DFT results

When CuO (tenorite, C2/c) is measured, the formation enthalpy is -157.3 kJ/mol (298 K). Calculations on copper(II) oxide [C2/m] with RPA@r2SCAN yield an energy of formation of -0.61 eV per atom.
With DFT (r2SCAN), we obtain for the Ca-Cu-Al compound CaCu2Al2 [I4/mmm] an energy of formation of -0.27 eV per atom.
Calculations on the Tm-Bi compound Tm5Bi3 [Pnma] with r2SCAN+rVV10 yield an energy of formation of -0.80 eV per atom.
With DFT (r2SCAN), we obtain for BiZr4AsP2 [P-6m2] an energy of formation of -1.30 eV per atom.
Calculations on the rubidium calcium magnesium bromide Rb2CaMgBr6 [Fm-3m] with r2SCAN+rVV10 yield an energy of formation of -2.01 eV per atom.
Calculations on the ruthenium cobalt nickel silicide RuCo2NiSi8 [P4/mmm] with PET-OMat-S (machine-learned potential) yield an energy of formation of -0.39 eV per atom.
Calculations on TaNi [Pmma] with hybrid DFT (HSE06) yield an energy of formation of -0.08 eV per atom.
Calculations on the aluminum carbide Al32C [Pm-3m] (spin polarisation off) with DFT (r2SCAN) yield an energy of formation of 0.04 eV per atom.
With r2SCAN+SOC, we obtain for the titanium gallium phosphide Ti2GaP [R-3m] an energy of formation of -0.81 eV per atom.
Calculations on Ca3Al4Si2 [P-62m] with DFT (r2SCAN) yield an energy of formation of -0.40 eV per atom.
Calculations on the Cr-Fe-Ir compound CrFe2Ir [I-4m2] with DFT (r2SCAN) yield an energy of formation of -0.09 eV per atom.
With r2SCAN+rVV10, we obtain for InSbTe4 [C2/m] an energy of formation of -0.14 eV per atom.
Calculations on Co2Ti3W(PO4)6 [R3] with r2SCAN+U yield an energy of formation of -2.53 eV per atom.
With hybrid DFT (HSE06), we obtain for the Ta-Mo compound TaMo6 [Fmmm] an energy of formation of -0.03 eV per atom.
With r2SCAN+U, we obtain for the manganese iron niobium oxide MnFeNb4O12 [P21] an energy of formation of -2.79 eV per atom.
Calculations on the yttrium indium titanium sulfide Y3In3TiS8 [R-3m] with r2SCAN+rVV10 yield an energy of formation of -1.58 eV per atom.
Calculations on ordered ZnS0.4Te0.6 [I-4m2] with LAK yield an energy of formation of -0.76 eV per atom.
With DFT (r2SCAN), we obtain for La6AsP2Sb3 [C2/m] an energy of formation of -1.66 eV per atom.
Calculations on the Zr-Mo compound Zr3Mo13 [Amm2] with DFT (r2SCAN) yield an energy of formation of 0.02 eV per atom.
Calculations on Nb4SiSb2 [I4/mcm] with r2SCAN+rVV10 yield an energy of formation of -0.54 eV per atom.
When IrSi (Pnma) is measured, the formation enthalpy is -129 kJ/mol. Calculations on MnP-type iridium monosilicide [Pnma] with PBE0 yield an energy of formation of -0.88 eV per atom.
With hybrid DFT (HSE06), we obtain for MnSn2O2Cl2 [C2/m] (remark: not the ground state; doubtful: it includes the strain energy of another functional's geometry) an energy of formation of -1.40 eV per atom.
In experiments on NiAl (Pm-3m), the formation enthalpy is -117.6 kJ/mol (298 K). With RPA, we obtain for CsCl-type nickel monoaluminide (at the r2SCAN geometry) an energy of formation of -0.60 eV per atom.
With r2SCANh, we obtain for the lead tantalum oxide PbTa4O11 [R32] an energy of formation of -2.92 eV per atom.
With DFT (r2SCAN), we obtain for the Ba-Ir-In compound BaIr2In3 [Cmcm] an energy of formation of -0.41 eV per atom.
With hybrid DFT (HSE06), we obtain for the Ni-Ta-Al compound Ni2TaAl [Fm-3m] an energy of formation of -0.48 eV per atom.
Experiment gives Mn2SiO4 (Pnma) a formation enthalpy of -1730.5 kJ/mol (298 K). With r2SCAN+U, we obtain for manganese(II) orthosilicate [I-42d] an energy of formation of -2.52 eV per atom.
With DFT (r2SCAN), we obtain for the sodium molybdenum selenide Na2Mo3Se4 [P-1] an energy of formation of -0.86 eV per atom.
With DFT (r2SCAN), we obtain for PuO2H2Cl [P21/m] an energy of formation of -2.14 eV per atom.
With r2SCAN+rVV10, we obtain for Pu2I3F [C2/m] an energy of formation of -1.92 eV per atom.
With r2SCAN+rVV10, we obtain for Cs2Pb2O3 [I213] an energy of formation of -1.43 eV per atom.
Calculations on Ta2NiAu [P4mm] with DFT (r2SCAN) yield an energy of formation of -0.16 eV per atom.